r²SCAN run on TiVNi6 in Cmmm finished: volume = 11.1 Å³/atom
HSE run on scheelite YNbO4 finished: volume = 12.3 Å³/atom; vs measured: YNbO4 (C2/c): volume = 12.36 Å³/atom (diffraction)
r²SCAN run on monoclinic Cu2SiS3 finished: volume = 17.4 Å³/atom
r²SCAN run on hexagonal CePdAl intermetallic in P-62m, no. 189 finished: volume = 21.1 Å³/atom
LDA run on monoclinic Sn2GeTe4 in C2/m, no. 12 finished: volume = 29.9 Å³/atom
MACE-MPA-0 (machine-learned potential) run on hexagonal vanadium tungsten boride (V2WB6) in P6/mmm, no. 191 finished: volume = 8.1 Å³/atom
r²SCAN run on orthorhombic cobalt germanide (Co5Ge) in Cmmm, no. 65 finished: volume = 11.3 Å³/atom
HSE run on Pt3PbSb2 in Cmcm finished: volume = 21.0 Å³/atom